Simulation summary

Crystal & Symmetry & Functional & Result & observed \\
\hline
CsEuF3 & Pm-3m & r2SCAN & ω$_p$ 0.54 eV; root mean square (RMS) electron velocity on the Fermi surface 1.52 ×10⁵ m/s; λ × ρ$_0$ 487 ×10⁻¹⁶ Ω m²; charge-current spin polarization P$_j$ 86 % & - \\
PdRhMnSc & F$\bar{4}$3m & r2SCAN & ω$_p$ 4.55 eV; root mean square (RMS) electron velocity on the Fermi surface 5.56 ×10⁵ m/s; λ × ρ$_0$ 14.3 ×10⁻¹⁶ Ω m²; charge-current spin polarization P$_j$ -18 % & - \\
Pd$_5$Ba$_2$Ge$_4$ & Cmce & r2SCAN & ω$_p$ 2.62 eV; root mean square (RMS) electron velocity on the Fermi surface 3.91 ×10⁵ m/s; λ × ρ$_0$ 30.1 ×10⁻¹⁶ Ω m²; smallest principal plasma frequency 2.03 eV; maximum plasma frequency 3.03 eV; ρλ product along the best axis 21.9 ×10⁻¹⁶ Ω m² & - \\
Ga$_2$Pd$_3$Ba & P6/mmm & r2SCAN & ω$_p$ 4.70 eV; root mean square (RMS) electron velocity on the Fermi surface 8.74 ×10⁵ m/s; λ × ρ$_0$ 21.6 ×10⁻¹⁶ Ω m²; smallest principal plasma frequency 2.40 eV; maximum plasma frequency 7.39 eV; ρλ product along the best axis 9.47 ×10⁻¹⁶ Ω m² & - \\
SnIn$_2$Au$_3$ & Immm & r2SCAN & ω$_p$ 8.52 eV; root mean square (RMS) electron velocity on the Fermi surface 13.1 ×10⁵ m/s; λ × ρ$_0$ 9.20 ×10⁻¹⁶ Ω m²; smallest principal plasma frequency 8.29 eV; maximum plasma frequency 8.70 eV; ρλ product along the best axis 8.81 ×10⁻¹⁶ Ω m² & - \\
InCu$_2$Yb$_2$ & P4/mbm & r2SCAN & ω$_p$ 3.57 eV; root mean square (RMS) electron velocity on the Fermi surface 3.47 ×10⁵ m/s; λ × ρ$_0$ 14.8 ×10⁻¹⁶ Ω m²; smallest principal plasma frequency 3.49 eV; maximum plasma frequency 3.73 eV; ρλ product along the best axis 13.9 ×10⁻¹⁶ Ω m² & - \\
Sr3Co4Si4 & I-43m & r2SCAN & ω$_p$ 1.81 eV; root mean square (RMS) electron velocity on the Fermi surface 1.95 ×10⁵ m/s; λ × ρ$_0$ 32.3 ×10⁻¹⁶ Ω m² & - \\
Hf2TiNi3PdAs4 & Pm & r2SCAN & ω$_p$ 0.88 eV; root mean square (RMS) electron velocity on the Fermi surface 2.19 ×10⁵ m/s; λ × ρ$_0$ 153 ×10⁻¹⁶ Ω m²; smallest principal plasma frequency 0.66 eV; maximum plasma frequency 1.08 eV; ρλ product along the best axis 104 ×10⁻¹⁶ Ω m² & - \\
Co$_5$YP$_3$ & Cmcm & r2SCAN & ω$_p$ 2.23 eV; root mean square (RMS) electron velocity on the Fermi surface 2.54 ×10⁵ m/s; λ × ρ$_0$ 28.0 ×10⁻¹⁶ Ω m²; smallest principal plasma frequency 1.88 eV; maximum plasma frequency 2.55 eV; ρλ product along the best axis 21.5 ×10⁻¹⁶ Ω m² & - \\
La3HfSb5 & P63/mcm & r²SCAN+rVV10 & ω$_p$ 3.00 eV; root mean square (RMS) electron velocity on the Fermi surface 5.76 ×10⁵ m/s; λ × ρ$_0$ 39.9 ×10⁻¹⁶ Ω m²; smallest principal plasma frequency 1.60 eV; maximum plasma frequency 4.67 eV; ρλ product along the best axis 20.0 ×10⁻¹⁶ Ω m² & - \\
Ni2SbTe & Pbcm & r2SCAN & ω$_p$ 4.28 eV; root mean square (RMS) electron velocity on the Fermi surface 4.96 ×10⁵ m/s; λ × ρ$_0$ 14.4 ×10⁻¹⁶ Ω m²; smallest principal plasma frequency 4.05 eV; maximum plasma frequency 4.55 eV; ρλ product along the best axis 12.9 ×10⁻¹⁶ Ω m² & - \\
ZrLaSb$_3$ & Pbcm & r²SCAN+rVV10 & ω$_p$ 3.20 eV; root mean square (RMS) electron velocity on the Fermi surface 5.18 ×10⁵ m/s; λ × ρ$_0$ 29.6 ×10⁻¹⁶ Ω m²; smallest principal plasma frequency 1.13 eV; maximum plasma frequency 3.89 eV; ρλ product along the best axis 21.2 ×10⁻¹⁶ Ω m² & - \\
SnPtSc$_4$O & Cmcm & r2SCAN & ω$_p$ 1.59 eV; root mean square (RMS) electron velocity on the Fermi surface 2.00 ×10⁵ m/s; λ × ρ$_0$ 44.0 ×10⁻¹⁶ Ω m²; smallest principal plasma frequency 1.07 eV; maximum plasma frequency 1.79 eV; ρλ product along the best axis 34.9 ×10⁻¹⁶ Ω m² & - \\
OsCa$_2$NaO$_6$ & P2$_1$/c & r2SCAN & ω$_p$ 0.38 eV; root mean square (RMS) electron velocity on the Fermi surface 0.77 ×10⁵ m/s; λ × ρ$_0$ 286 ×10⁻¹⁶ Ω m²; smallest principal plasma frequency 0.32 eV; maximum plasma frequency 0.44 eV; ρλ product along the best axis 214 ×10⁻¹⁶ Ω m² & - \\
Mg3Rh2Ga7 & C2/c & r2SCAN & ω$_p$ 3.50 eV; root mean square (RMS) electron velocity on the Fermi surface 5.20 ×10⁵ m/s; λ × ρ$_0$ 22.3 ×10⁻¹⁶ Ω m²; smallest principal plasma frequency 2.42 eV; maximum plasma frequency 4.18 eV; ρλ product along the best axis 16.7 ×10⁻¹⁶ Ω m² & - \\
Ga$_6$Ni$_6$Hf & Immm & r2SCAN & ω$_p$ 3.45 eV; root mean square (RMS) electron velocity on the Fermi surface 3.31 ×10⁵ m/s; λ × ρ$_0$ 15.7 ×10⁻¹⁶ Ω m²; smallest principal plasma frequency 2.59 eV; maximum plasma frequency 4.67 eV; ρλ product along the best axis 9.83 ×10⁻¹⁶ Ω m² & - \\
PdNi$_2$Sc$_2$ & P4/mbm & r2SCAN & ω$_p$ 4.06 eV; root mean square (RMS) electron velocity on the Fermi surface 4.30 ×10⁵ m/s; λ × ρ$_0$ 13.6 ×10⁻¹⁶ Ω m²; smallest principal plasma frequency 3.93 eV; maximum plasma frequency 4.30 eV; ρλ product along the best axis 13.1 ×10⁻¹⁶ Ω m² & - \\
Co$_4$CrHf & F$\bar{4}$3m & r2SCAN & ω$_p$ 3.58 eV; root mean square (RMS) electron velocity on the Fermi surface 2.26 ×10⁵ m/s; λ × ρ$_0$ 9.37 ×10⁻¹⁶ Ω m²; charge-current spin polarization P$_j$ -14 % & - \\
alpha-MnAs & P63/mmc & r2SCAN & ω$_p$ 5.04 eV; root mean square (RMS) electron velocity on the Fermi surface 6.56 ×10⁵ m/s; λ × ρ$_0$ 13.5 ×10⁻¹⁶ Ω m²; smallest principal plasma frequency 4.90 eV; maximum plasma frequency 5.31 eV; ρλ product along the best axis 12.1 ×10⁻¹⁶ Ω m² & plasma energy = 3.03 eV (polycrystal, optical measurement) \\
Ga$_3$Ir$_2$NiZr$_3$ & P$\bar{6}$2m & r2SCAN & ω$_p$ 1.95 eV; root mean square (RMS) electron velocity on the Fermi surface 2.54 ×10⁵ m/s; λ × ρ$_0$ 39.0 ×10⁻¹⁶ Ω m²; smallest principal plasma frequency 0.93 eV; maximum plasma frequency 3.11 eV; ρλ product along the best axis 17.1 ×10⁻¹⁶ Ω m² & - \\
Bi$_3$Rh$_2$Mg$_8$ & Cmmm & r2SCAN & ω$_p$ 3.26 eV; root mean square (RMS) electron velocity on the Fermi surface 5.68 ×10⁵ m/s; λ × ρ$_0$ 28.4 ×10⁻¹⁶ Ω m²; smallest principal plasma frequency 2.09 eV; maximum plasma frequency 3.86 eV; ρλ product along the best axis 22.2 ×10⁻¹⁶ Ω m² & - \\
Y2ZrAl & Imm2 & r2SCAN & ω$_p$ 3.11 eV; root mean square (RMS) electron velocity on the Fermi surface 3.72 ×10⁵ m/s; λ × ρ$_0$ 19.7 ×10⁻¹⁶ Ω m²; smallest principal plasma frequency 2.49 eV; maximum plasma frequency 3.49 eV; ρλ product along the best axis 16.3 ×10⁻¹⁶ Ω m² & - \\
Zr3AuC & Cmcm & r2SCAN & ω$_p$ 2.93 eV; root mean square (RMS) electron velocity on the Fermi surface 3.26 ×10⁵ m/s; λ × ρ$_0$ 19.4 ×10⁻¹⁶ Ω m²; smallest principal plasma frequency 2.38 eV; maximum plasma frequency 3.30 eV; ρλ product along the best axis 16.2 ×10⁻¹⁶ Ω m² & - \\
RuTa$_2$Si$_2$ & P4/mbm & r2SCAN & ω$_p$ 1.26 eV; root mean square (RMS) electron velocity on the Fermi surface 2.63 ×10⁵ m/s; λ × ρ$_0$ 85.8 ×10⁻¹⁶ Ω m²; smallest principal plasma frequency 1.26 eV; maximum plasma frequency 1.28 eV; ρλ product along the best axis 78.1 ×10⁻¹⁶ Ω m² & - \\